Reported measurements

Q: What cell volume V has been measured for Nb5N6 (P63/mcm, Z = 2, diffraction)?
A: 242.4 Å³, or 11.02 Å³ per atom.